Computed values

SrCaF<sub>5</sub> (P4/mmm) by r2SCAN -> F 2p electron count per atom (filled states) 5.6, occupied F 2p band centre relative to E<sub>F</sub> -1.31 eV
cubic antiperovskite Ca<sub>3</sub>GeO (Pm-3m) by PBEsol -> volume 20.5 Å³ per atom [experiment: volume = 21.14 Å³/atom (diffraction)]
Sc<sub>3</sub>NiCu<sub>2</sub> (Cmmm), (010) face, 20.2 Å film by HSE06 -> calculated energy band gap 0.00 eV
Mg<sub>2</sub>AgGa<sub>7</sub> (P-4m2) by r2SCAN -> optical reflectivity R at 450 nm 71 %, optical reflectivity R at 550 nm 69 %, optical reflectivity R at 633 nm 67 %, optical reflectivity R at 650 nm 67 %
SrCo2Ga2, (100) film, about 10 Å thick, with Al for the outermost Ga by PBEsol -> vacuum work function 3.36 eV
K<sub>2</sub>CaHgBr<sub>6</sub> (R3) by r2SCAN+rVV10 -> density of states effective mass for electrons 0.60 m_0, electron effective density of states (Nc) at 300 K 1.2e+19 per cm³, spacing of the two lowest CBs 2.79 eV, effective hole mass 1.9 m_0, hole density-of-states effective mass 4.8 m_0, effective density of states for holes at T = 300 K 2.6e+20 per cm³
Ba3SnTeS4 (Cmcm), Nd on Ba's site, site 4c at 0 0.05 0.25 by r2SCAN+rVV10 with HSE06 band edges (remark: 4f levels left out) -> (+/-) level relative to the valence band maximum 1.67 eV, (+/-) level's depth below the conduction band minimum 1.09 eV
Ac<sub>2</sub>U<sub>2</sub>O<sub>7</sub> (Fd-3m) by r2SCAN+U -> ΔH<sub>f</sub> -3.73 eV/atom